{"formula": "yttrium manganese aluminum oxide YMn3Al4O12", "sg": "Im-3", "xc": "r²SCAN+U", "bulk over shear modulus": 1.54, "longitudinal sound speed [km/s]": 9.27, "transverse sound speed [km/s]": 5.47, "mean sound speed [km/s]": 6.06, "Debye temperature [K]": 860, "minimum lattice thermal conductivity [W/(m K)]": 2.6}
{"formula": "V3Si on Si(111), with segregated Li", "xc": "r²SCAN", "interface energy [J/m²]": 0.53}
{"formula": "intermetallic NaCd2Bi2", "sg": "P4/nmm", "xc": "r²SCAN+rVV10", "energy of formation [eV/atom]": -0.1}
{"formula": "GeWO4", "sg": "C2/c", "xc": "r²SCAN+U shifted to the HSE06 gap", "calculated onset above band gap [eV]": 0.06, "onset of direct absorption at 10 per μm [eV]": 3.13, "direct absorption at 589 nm [per μm]": 0.00, "efficiency of an ideal solar cell 0.5 μm thick by direct absorption [%]": 9.2}
{"formula": "thallium lead ruthenium chloride TlPbRuCl6", "sg": "P-31c", "xc": "r²SCAN+rVV10", "site moments (Ru) [μB]": 0.72}
{"formula": "SrRu2O6", "sg": "Pnma", "xc": "r²SCAN", "shear modulus [GPa]": 83, "Young's modulus [GPa]": 209}
{"formula": "Sr3(BO3)2", "sg": "Pnnm", "xc": "r²SCAN", "volume [Å³/atom]": 15, "experiment": "Sr3(BO3)2 (R-3c): volume = 13.48 Å³/atom (diffraction)"}
{"formula": "strontium iron tin oxide Sr4FeSnO8", "sg": "P4/mmm", "xc": "HSE06", "sizes of the largest moments within atomic spheres (Fe) [μB]": 3.52}